compound & symmetry & system & functional & remark & result & measured \\
\hline
Ni$_3$Cu & Pmmm & - & DFT (r2SCAN) & - & interband ε2 (0.5 eV) 93; interband ε2 (0.75 eV) 55; interband ε2 (1 eV) 36; interband ε2 (1.25 eV) 30; interband ε2 (1.5 eV) 26; interband ε2 (2 eV) 16 & - \\
omega-phase Ti & - & -1.2% axial strain in the [1-100] direction & GFN1-xTB (tight binding) & - & volume 18.2 Å³/atom & unstrained Ti (P63/mmc): volume = 17.66 Å³/atom (diffraction) \\
Sc$_5$MgPd$_4$ & P4/mmm & - & DFT (r2SCAN) & metallic, and in good metals electrons carry most of the heat & bulk over shear modulus 2.48; longitudinal sound speed 4.79 km/s; transverse sound speed 2.45 km/s; mean sound speed 2.75 km/s; Debye temperature 307 K; minimum lattice thermal conductivity 0.76 W/(m K) & - \\
Sr$_3$(BH$_4$)$_3$(BO$_3$) & Cmc2$_1$ & - & DFT (r2SCAN) & - & energy above hull 0.0 meV/atom; cohesive energy 4.14 eV/atom; density 2.49 g/cm³ & - \\
Zr$_4$Nb$_2$C$_3$N$_3$ & C2/m & - & HSE03 & - & density of states within about 0.4 eV of the Fermi level 0.222 states/eV per atom & - \\
Ba$_3$Ru(CN)$_3$ & P6$_3$/m & - & DFT (r2SCAN) & - & field gradient Vzz (Ba) 15.6 ×10²¹ V/m²; field gradient's asymmetry (Ba) 0.26; quadrupole coupling size (Ba) 89.0 MHz; highest NQR line (Ba) 45.0 MHz; field gradient Vzz (Ru) 27.1 ×10²¹ V/m²; field gradient's asymmetry (Ru) 0.00 & - \\
α-Li$_2$O & - & H$_{\mathrm{i}}$ & r2SCAN with HSE06 band edges & - & transition level above valence band (+1/-1) 3.70 eV; transition level below conduction band (+1/-1) 2.96 eV & - \\
Y$_2$Pd$_3$ZnSi$_4$ & P-4m2 & -1% (001) biaxial strain & OFR2 & - & volume 16.8 Å³/atom & - \\